We ran r²SCAN+rVV10 on BiCl (space group C2/m, No. 12) and found that its density is 6.51 g/cm³, its energy above competing phases is 33 meV/atom and its cohesive energy is 2.71 eV/atom.

We ran r²SCAN+rVV10 on Pd3P2Se6S2 (space group P-3m1) (remark: without LO-TO splitting) and found that its highest zone-center phonon frequency is 699 cm⁻¹.

When Na2TeO4 (space group Fddd) is calculated with SevenNet-l3i5 (machine-learned potential), the lowest optical phonon at the zone centre (negative if imaginary) is 41.72 cm⁻¹.

We ran r2SCAN on alpha-BeSO4 and found that its shear modulus is 37 GPa and its Young's modulus is 83 GPa.

Measurements on unstrained RbCl (NaCl type, Fm-3m) find a band gap of 8.2 eV. When rock-salt RbCl (space group Fm-3m) (+3% biaxial strain in the (001) plane) is calculated with PBE, the calculated band gap is 4.67 eV.

When PtAgW2 (space group Pmm2, No. 25) is calculated with PBEsol, the volume is 15.4 Å³ per atom.

We ran r²SCAN+U+rVV10 on W2TlCl7 (space group P4_2/mmc, No. 131) and found that its formation energy is -1.04 eV per atom.

When SnCl2 (Pnma) is measured, the volume is 26.49 Å³/atom (diffraction). We ran r2SCAN on orthorhombic SnCl2 (space group Pnma) and found that its volume is 27.9 Å³ per atom.